compound & space group & system & functional & result & expt. \\
\hline
CdCu2ZnO4 & P-42m & - & MS-B86bl & formation energy from the elements -0.66 eV/atom & - \\
Cu2MgO4 & R3m & 600 K & r²SCAN & intragranular κ_lat along the a axis (grain size 100 nm) 4.4 W m-1 K-1; lattice thermal conductivity along the b axis within a single 100 nm grain 4.4 W m-1 K-1; c-axis κ_ph within one 100 nm crystallite 4.0 W m-1 K-1 & - \\
ordered Ba0.5Sr0.5H2 & P4/mmm & - & r2SCAN shifted to the HSE06 gap & calculated absorption onset energy minus bandgap 1.36 eV; E_onset (direct absorption, α = 10/μm) 3.91 eV; α_dir(589 nm) 0.00 per μm; theoretical maximum power conversion efficiency of a 0.5 μm thick solar cell from direct absorption 2.0 % & - \\
BaRh2SnGe & I4mm & - & r²SCAN & Ba-site V_zz -11.2 ×10²¹ V/m²; Ba-site field-gradient asymmetry parameter 0.00; magnitude of e²qQ/h at the Ba site 63.7 MHz; highest Ba NQR frequency 31.8 MHz; Rh-site V_zz -0.37 ×10²¹ V/m²; Rh-site field-gradient asymmetry parameter 0.08 & - \\
CaMg2 & Fd-3m & - & r²SCAN & unscreened intraband plasma energy 5.25 eV; lowest-energy plasmon 9.99 eV; Q_LSP (−ε′/ε″) at 633 nm 3.2; solar energy absorption of an opaque layer 19 %; luminous transmittance T_lum for a 10 nm thin film 53 %; mean interband ε″ (800–2500 nm) 37 & - \\
iron pyrite (FeS2) & - & - & vdW-DF3-opt2 & net magnetic moment μ 0.00 μB per atom & - \\
In4Se3 & Pnnm & - & r2SCANh & θ_D 182 K & Debye temperature = 198 K (from elastic constants, ultrasonic pulse-echo) \\
Fr2PtP2 & Cmcm & - & r2SCAN+rVV10 shifted to the HSE06 gap & long-wavelength limit of the optical refractive index n_∞ 2.69; high-frequency dielectric constant 7.24; index of refraction n for 589 nm light 3.51; Δn(λ → ∞) 0.422; Δn at 589 nm 1.133; E_onset (direct absorption, α = 1/μm) 2.06 eV & - \\